compound & method & unit cell volume [Å³] \\
\hline
CdC6O2N10H8 (Fdd2, Z = 8, 293 K, diffraction) & experiment & 2500 \\